Laboratory data

Ba4Ru3O10 (Cmce, Z = 4, 10 K, neutron powder diffraction) by measurement -> cell volume 997.9 Å³
TbOs2Si2 (I4/mmm, Z = 2) by measurement -> cell volume 166.2 Å³
ZnCO3 (smithsonite, R-3c, hexagonal axes, 30 atoms per cell) by measurement -> cell volume 280.6 Å³
NaF (rocksalt, Fm-3m, Z = 4) by measurement -> cell volume 97.97 Å³
CdPd(CN)6 (cubic face-centered, Fm-3m, 56 atoms per cell, X-ray diffraction) by measurement -> cell volume 1299 Å³
AlN (rock-salt, Fm-3m, Z = 4) by measurement -> cell volume 66.43 Å³
NaSO2 (P2/c, 16 atoms per cell, diffraction) by measurement -> cell volume 240.7 Å³
Cu2C6N5H4Cl (Cc, 72 atoms per cell, 298 K, diffraction) by measurement -> cell volume 814.4 Å³
BaCo2As2 (ThCr2Si2-type body-centered tetragonal, I4/mmm, 10 atoms per cell, 300 K, powder XRD) by measurement -> cell volume 197.6 Å³
NiSbS (ullmannite, P213, Z = 4, X-ray diffraction) by measurement -> cell volume 206.4 Å³
LiSbS2 (R-3, hexagonal axes, 72 atoms per cell, experimental cell quoted from the ICSD) by measurement -> cell volume 1541 Å³
BaCaSn3 (Cmce, Z = 16, 293 K, diffraction) by measurement -> cell volume 2597 Å³
ZrN (NaCl type, Fm-3m, 8 atoms per cell) by measurement -> cell volume 95.26 Å³
Au (fcc, Fm-3m, 4 atoms per cell, 298 K) by measurement -> cell volume 68.92 Å³
Cs2SiF6 (Fm-3m, Z = 4, powder, Debye-Scherrer X-ray diffraction) by measurement -> cell volume 703.8 Å³
CoBiC3O3 (I41/amd, 128 atoms per cell, diffraction) by measurement -> cell volume 2295 Å³
CdGeAs2 (I-42d, Z = 4, experimental value quoted from earlier work) by measurement -> cell volume 394.6 Å³
Mg (hcp, P63/mmc, 2 atoms per cell, 298 K, average of several determinations) by measurement -> cell volume 46.48 Å³
CdH8C4O6 (P21/c, 76 atoms per cell, 293 K, diffraction) by measurement -> cell volume 757.4 Å³
MgFe2O4 (alloy, Fd-3m, Z = 8, room-temperature powder XRD) by measurement -> cell volume 590.6 Å³
KAuC2N2 (R-3, hexagonal axes, 54 atoms per cell, diffraction) by measurement -> cell volume 1210 Å³
LaCoAsO (P4/nmm, Z = 2) by measurement -> cell volume 139.2 Å³
Dy4RuMg (F-43m, 96 atoms per cell, powder X-ray diffraction) by measurement -> cell volume 2556 Å³
BaLi4 (P63/mmc, Z = 6, 293 K, diffraction) by measurement -> cell volume 926.3 Å³
MoSi2 (P6222, 9 atoms per cell, powder XRD) by measurement -> cell volume 120.5 Å³
Mg2SiO4 (Pnma, Z = 4, 296 K, diffraction) by measurement -> cell volume 289.5 Å³
Cr3Ge (A15, Pm-3n, 8 atoms per cell) by measurement -> cell volume 99.38 Å³
MgCO3 (calcite-type rhombohedral, R-3c, hexagonal axes, Z = 6, 300 K, hexagonal setting, energy-dispersive powder XRD) by measurement -> cell volume 279.3 Å³
ZnO (P63mc, 4 atoms per cell, bulk) by measurement -> cell volume 47.6 Å³
NiTe (P63/mmc, Z = 2, diffraction) by measurement -> cell volume 72.6 Å³
ErCu3Se2ClO8 (Pmmn, 30 atoms per cell, 293 K, diffraction) by measurement -> cell volume 413.9 Å³
HfC (Fm-3m, 8 atoms per cell) by measurement -> cell volume 99.57 Å³